Computed values

USbTe (I4/mmm, no. 139) by LDA (VWN) → computed band gap Eg 0.00 eV; vs experiment: USbTe (P4/nmm): band gap 0 eV (a metal, no gap)
ZrSiO₄(110)/CaSe(100) junction by r²SCAN+rVV10 → work of separation 0.544 J m-2, closest atomic contact across the interface 2.29 Å, interface dipole potential 0.491 eV
PaFr₃Se₄ (Cmmm, no. 65) by r²SCAN+rVV10 → average net Bader charge per Fr atom 0.78 e, average net Bader charge per Pa atom 2.18 e, average net Bader charge per Se atom -1.13 e
Ag₂SbAlTe₄ (I4̄, no. 82) by LDA → conduction-band effective mass 0.51 m₀
I4/mmm WSi2(001) on Pnma Ca3AsN(001), fit 4 by r²SCAN+rVV10 with HSE06 band edges (remark: this method failed a lab check: a barrier's change between two metals on one substrate) → n-type barrier height 1.16 eV, p-type barrier height 0.472 eV
Y₄Al₂O₉ (YAM) (P2₁/c, no. 14), Al–Y exchange defect, charge: 0 by r2SCAN → E_f (close antisite pair) 2.70 eV
SnVO₂ (R3̄m, no. 166), Pb(Sn), 14.3% Pb by optB86b-vdW+U → density of states within about 0.4 eV of the Fermi energy 0.121 states/eV per atom, degree of spin polarisation around EF 8.19 %, net μ_spin per cell 13.73 μB, maximum site-projected spin moment 1.896 μB
BaTiPdAs2 (I-4m2) by r2SCAN → distance to the convex hull 0.0 meV per atom, crystal binding energy relative to isolated atoms 4.44 eV per atom, theoretical density 6.36 g/cm³
Au₂SrSi₂ (I4/mmm, no. 139) by r2SCAN → one-dimensional r.m.s. amplitude of vibration of strontium atoms at 0 K 0.041 Å, one-dimensional r.m.s. amplitude of vibration of gold atoms at 0 K 0.038 Å, one-dimensional r.m.s. amplitude of vibration of silicon atoms at 0 K 0.052 Å
Ga₆PuPa (P6̄m2, no. 187) by r2SCAN → volume-specific absorption cross-section σ_abs/V of a small sphere in H₂O (400–700 nm) 12 μm²/μm³, volume-specific absorption cross-section σ_abs/V of a small sphere in H₂O (700–1350 nm) 3.7 μm²/μm³
α-WLa₂O₆, La(W), site 2a at 0 0.25 0.52 by r²SCAN with HSE06 band edges → ε(0/-1) − Ev 1.36 eV, Ec − ε(0/-1) 2.98 eV, ε(-1/-3) − Ev 1.85 eV, Ec − ε(-1/-3) 2.49 eV
Ga₂Cu₃Ca (P6/mmm, no. 191) by r2SCAN → ε′(633 nm) -5.3, imaginary permittivity ε″ at 633 nm 13
Pd3Ag2S (P4132) by r2SCAN (remark: without LO-TO splitting) → highest phonon wavenumber at q = 0 (without LO–TO splitting) 396 cm^-1
ScAgCaSe₃ (P2₁/m, no. 11) by r2SCAN → distance to the convex hull 50 meV per atom, crystal binding energy relative to isolated atoms 4.34 eV per atom, theoretical density 5.17 g/cm³
ScPtAlSi (C2/m) by r2SCAN → average interband ε₂ between 800 and 2500 nm 24
(101̄1)-oriented NiAs-type vanadium phosphide surface (P6₃/mmc, no. 194), outermost layer V, subsurface P and, on the other side, outermost layer P, subsurface V by r2SCAN → mean surface energy γ 2.03 J m-2, mean direction-averaged surface stress (tensile positive) 0.6 N/m
sinoite (disilicon dinitride oxide), Mo(Si) by DD-RSH-CAM → PL FWHM (300 K, electron capture, initial charge +1) 0.81 eV
Al₂PtZr₆ (P6̄2m, no. 189) by r2SCAN → density of states within about 0.2 eV of the Fermi energy 0.997 states/eV per atom
InSc₂Zn (Cmcm, no. 63) by WC (remark: doubtful: the cells may differ in a second way, such as a distortion that only some of them made, so their differences needn't come from the stated change) → density of states within about 0.2 eV of the Fermi energy 0.816 states/eV per atom
Zn₁₇Pr₂ (R3̄m, no. 166) by r2SCAN → reflectivity for light of wavelength 450 nm 67 %, reflectivity for light of wavelength 550 nm 60 %, reflectivity for light of wavelength 633 nm 59 %, reflectivity for light of wavelength 650 nm 59 %
MnNi₂O₃ (P3̄m1, no. 164) by r2SCAN → ΔHf -1.41 eV per atom
TiBi₂O₅ (C2/c, no. 15) by HSE06 → computed direct band gap 4.11 eV, computed band gap with SOC 3.61 eV, computed SOC-corrected minimum direct gap 3.64 eV
MnZnPbF₆ (P3̄1c, no. 163) by HSE06 → max. abs. magnetic moment per Mn atom (within atomic spheres) 4.28 μB
NbCuO₃ (C2/m, no. 12), +2% biaxial strain in the (001) plane by MACE-MPA-0+D3(BJ) (machine-learned potential) → minimum optical phonon frequency ω_min at the Γ point (imaginary modes negative) 31.79 cm^-1
ZnF₂(110)/LaOBr(001) junction, fit 2 by r²SCAN+rVV10 → work of separation 0.310 J m-2, closest atomic contact across the interface 2.36 Å, interface dipole potential 0.349 eV
HfCu₂Br₆ (R3̄, no. 148) by r²SCAN+rVV10 → mn* parallel to the (001) plane 0.86 m₀, conduction-band effective mass along c 1.2 m₀
cubic Cr₃B₇O₁₃Cl boracite by r²SCAN+U → Vzz at the Cr nucleus -3.15 ×10²¹ V/m², chromium electric field gradient (EFG) asymmetry parameter 0.00, Cr quadrupolar coupling constant CQ (absolute value) 11.4 MHz, highest-frequency Cr NQR line 5.71 MHz, Vzz at the Cl nucleus 0.045 ×10²¹ V/m², chlorine electric field gradient (EFG) asymmetry parameter 0.00
SnPb₃Se₄ (C2/m, no. 12) by HSE06 → ΔHf -0.55 eV per atom
Ni3AuSn2Sb (Cm) by AM05 (remark: doubtful: it includes the strain energy of another functional's geometry) → ΔHf -0.23 eV per atom
Rh₃HoC (Pm3̄m, no. 221), hole carriers by r²SCAN + spin-orbit coupling (remark: The undoped crystal's own electrons and holes change the coefficient by 10 μV/K or more up to 10²⁰ per cm³ at 300 K, up to 10²¹ at 600 K and up to 10²¹ at 900 K, and the second set's often at heavier doping and lower temperature too. Those values, of which some even have their sign reversed, hang on the overlap, and on giving electrons and holes the same relaxation time. r2SCAN can close a real gap. In the DFT code and without spin-orbit coupling, HSE06 gives these bands no gap) → Seebeck coefficient (1e+18 cm⁻³ doping, 600 K) -12 uV/K, Seebeck coefficient (1e+19 cm⁻³ doping, 600 K) -12 uV/K, Seebeck coefficient (1e+20 cm⁻³ doping, 600 K) -9 uV/K, Seebeck coefficient (1e+21 cm⁻³ doping, 600 K) 32 uV/K
V2B3 on diamond(110) by r²SCAN with HSE06 band edges (remark: this method failed its lab check) → n-type barrier height 4.28 eV, p-type barrier height 1.02 eV
BaGeO₃ (barium germanate) (C2/c, no. 15) by r²SCAN shifted to the HSE06 gap → long-wavelength refractive index 1.76, ε_inf 3.11, n(589 nm) 1.79, birefringence Δn at long wavelengths 0.034, Δn at 589 nm 0.036, Abbe no. 47; vs experiment: BaGeO3 (hexagonal): refractive index 1.678 (at 589 nm, least principal value)